Computed values

| formula | space group | case | functional | remark | result | observed |
|---|---|---|---|---|---|---|
| potassium tetrafluoroaurate | I4/mcm, No. 140 | electrons in the conduction band | HSE06 + spin-orbit coupling | - | Seebeck coefficient at 900 K and a carrier concentration of 1e+18 cm⁻³ -823 uV/K; Seebeck coefficient at 900 K and a carrier concentration of 1e+19 cm⁻³ -624 uV/K; Seebeck coefficient at 900 K and a carrier concentration of 1e+20 cm⁻³ -426 uV/K; Seebeck coefficient at 900 K and a carrier concentration of 1e+21 cm⁻³ -226 uV/K | - |
| F-43m GaP(110) on F-43m ZrCoBi(110) | - | - | r2SCAN+rVV10 with HSE06 band edges | - | valence band offset of the film with respect to the substrate -0.21 eV; conduction band offset of the film with respect to the substrate 0.70 eV | - |
| intermetallic YMg₃Pt₁₂ | P4/mmm, No. 123 | - | DFT-r2SCAN | - | wavelength at the reflectance minimum 650 nm; reflectivity at the dip wavelength 55 % | - |
| Sr₂AmP₂O₈ | R3̄m, No. 166 | - | DFT-HSE06 | - | calculated band gap Eg 2.17 eV | - |
| intermetallic Ag₂Au₇ | P3̄1m, No. 162 | - | DFT-r2SCAN | - | C11 181 GPa; C12 130 GPa; C13 119 GPa; C33 186 GPa; C44 20.6 GPa; C15 9.5 GPa | - |
| GdRu₄B₄ (gadolinium ruthenium boride) | I4₁/acd, No. 142 | - | DFT-r2SCAN | - | number of 5d electrons per gadolinium atom in filled states 2.0; centroid of the occupied Gd 5d PDOS (EF = 0) -3.00 eV; number of 4f electrons per gadolinium atom in filled states 7.1; centroid of the occupied Gd 4f PDOS (EF = 0) -4.35 eV; number of 4d electrons per ruthenium atom in filled states 7.2; centroid of the occupied Ru 4d PDOS (EF = 0) -2.80 eV | - |
| tungsten diphosphide | Cmc2₁, No. 36 | -2% (100) biaxial strain | MACE-MPA-0 (machine-learned potential) | - | minimum optical phonon frequency ω_min at the Γ point (imaginary modes negative) 110.3 cm^-1 | - |
| RuTl₂Cl₄F₂ | C2/m, No. 12 | - | DFT-HSE06 | - | calculated band gap Eg 1.89 eV | - |
| nickel disilicide | Fm3̄m, No. 225 | dilute B_{Si} | DFT-r2SCAN | with a chemical potential of -0.1 eV for the replaced atom | heat of solution ΔH_sol from the pure element 1.31 eV | - |
| ZrMnNi4 | F-43m | - | DFT-r2SCAN | - | distance between nearest nickel atoms 2.37 Å; distance between the nearest manganese and nickel atoms 2.79 Å; distance between the nearest zirconium and nickel atoms 2.80 Å | - |
| Rb₂TiP₂O₈ | P3̄, No. 147 | - | r2SCAN shifted to the HSE06 gap | - | refractive index for 589 nm light polarised normal to the c axis 1.74; refractive index nc at 589 nm 1.71 | - |
| GaCu₂PSe₄ | I4̄2m, No. 121 | - | PET-OMat-S (machine-learned potential) | - | minimum optical phonon frequency ω_min at the Γ point (imaginary modes negative) 47.86 cm^-1 | - |
| CsInTe₂ (cesium indium telluride) | I4̄2d, No. 122 | - | DFT-r2SCAN | - | formation energy per atom -0.89 eV per atom | - |
| intermetallic La₅Sn | Cmmm, No. 65 | 119Sn Mössbauer resonance | DFT-r2SCAN | - | chemical isomer shift of tin relative to SnO₂ or CaSnO₃ 1.80 mm/s; Sn quadrupole splitting -0.53 mm/s; EFG tensor eigenvalue Vzz for Sn 6.17 ×10²¹ V/m²; electric field gradient asymmetry η at the tin nucleus 0.48 | - |
| intermetallic La₂CuIn | Fm3̄m, No. 225 | - | DFT-r2SCAN | - | ωp 2.62 eV; RMS Fermi velocity 2.96 ×10⁵ m/s; resistivity–mean free path product (ρλ) 25.9 ×10⁻¹⁶ Ω m²; charge-current spin polarization Pj -9 % | - |
| Nb(110) on CaF2(111) (fluorite structure) | - | - | r2SCAN+rVV10 | - | interface distance d_int 2.36 Å | - |
| tantalum arsenide | I4₁md, No. 109 | hole transport | HSE06 + spin-orbit coupling | - | Seebeck coefficient at 600 K and a carrier concentration of 1e+18 cm⁻³ -10 uV/K; Seebeck coefficient at 600 K and a carrier concentration of 1e+19 cm⁻³ -4 uV/K; Seebeck coefficient at 600 K and a carrier concentration of 1e+20 cm⁻³ 41 uV/K; Seebeck coefficient at 600 K and a carrier concentration of 1e+21 cm⁻³ 45 uV/K | - |
| intermetallic Sr₃YSn₁₂ | P4/mmm, No. 123 | - | DFT-r2SCAN | - | N(EF) with SOC 0.40 per eV per atom | - |
| Li₃IrH₆ (lithium iridium hydride) | Pnma, No. 62 | hole transport | HSE06 + spin-orbit coupling | - | highest power factor normalised by the relaxation time at 300 K 4.0 ×10¹⁰ W/(m K² s); highest power factor normalised by the relaxation time at 600 K 5.6 ×10¹⁰ W/(m K² s); highest power factor normalised by the relaxation time at 900 K 6.1 ×10¹⁰ W/(m K² s) | - |
| hexagonal Li3Sb | P63/mmc | - | DFT-PBEsol | - | average volume per atom 19.3 A^3/atom | volume = 19.88 Å³/atom (diffraction) |
| Lu₄InGaN₂ (lutetium indium gallium nitride) | P6̄m2, No. 187 | - | PET-OMat-S (machine-learned potential) | - | formation energy per atom -1.14 eV per atom | - |
| monoclinic copper germanium sulfide | - | - | HSE06 + spin-orbit coupling | - | equilibrium electron-hole pair density of the undoped crystal at 600 K 2.9e+14 cm^-3; equilibrium electron-hole pair density of the undoped crystal at 900 K 3.8e+16 cm^-3 | - |
| As₂SSe₂ | R3̄m, No. 166 | - | PET-OMat-S+D3(BJ) (machine-learned potential) | - | bulk modulus B0 33 GPa | - |
| Al2SiS | I-42d | - | DFT-r2SCAN | - | root-mean-square displacement of Al along one axis at 298 K 0.098 Å; root-mean-square displacement of Si along one axis at 298 K 0.094 Å; root-mean-square displacement of S along one axis at 298 K 0.089 Å | - |
| NiRh₄Si₂ (nickel rhodium silicide) | R3̄m, No. 166 | - | DFT-r2SCAN | - | d ln M/d ln V 2.28; inverse volume compressibility 230 GPa | - |
| BaSrTe₂ (barium strontium telluride) | R3̄m, No. 166 | - | r2SCAN+rVV10 | - | m*_DOS (electrons) 0.94 m_e; 300 K effective density of conduction-band states NC 2.3e+19 cm^-3; gap to the next-higher conduction band 2.24 eV; hole mass 0.68 m_e; DOS effective mass m*_DOS (holes) 1.0 m_e; valence-band effective DOS at 300 K 2.6e+19 cm^-3 | - |
| γ-tricalcium phosphate | - | V_{Ca}, multiplicity 6, Wyckoff letter c, fractional position 0, 0, 0.2 | r2SCAN with HSE06 band edges | further charges may be stable | zero-phonon energy for electron capture at a centre of charge -1 5.83 eV; lattice relaxation energy for electron capture by the -1 charge state 1.62 eV; average phonon energy for electron capture in charge state -1 79 meV; lower-bound Huang-Rhys factor for capture of an electron by the defect with charge -1 20.6; classical NMP barrier (e⁻ capture, initial charge state -1) 2.75 eV; emission peak energy for radiative electron capture in charge state -1 4.22 eV | - |
| AgNbP₂O₈ | C2/m, No. 12 | N_{O}, Wyckoff position 8j (0.08, 0.26, 0.67) | r2SCAN with HSE06 band edges | further charges may be stable | unpaired electron count at charge 0 1; unpaired electron count at charge -1 0.00 | - |
| CaZn2Sb2 | P-3m1 | - | DFT-r2SCAN | - | mass per unit volume 5.40 g/cm3; energy relative to competing phases -43 meV atom⁻¹; E_coh 2.59 eV per atom | - |
| RbCd₃Cl₇ (rubidium cadmium chloride) | C2/m, No. 12 | - | r2SCAN+rVV10 | - | CBM effective mass 0.40 m_e | - |
| YSc₅N₆ (yttrium scandium nitride) | C2/m, No. 12 | at 600 kelvin | DFT-r2SCAN | - | a-axis lattice thermal conductivity of a single 100 nm grain 5.2 W/(m K); intragrain lattice thermal conductivity along b for a grain size of 100 nm 4.9 W/(m K); lattice contribution to the thermal conductivity along c within one grain of size 100 nm 5.2 W/(m K) | - |
| Fm-3m Al(110) on Cmcm Sr3Sn2O7(100), fit 2 | - | - | r2SCAN+rVV10 | this method failed a lab check: work of separation | work of separation per unit area 1.06 J/m^2 | - |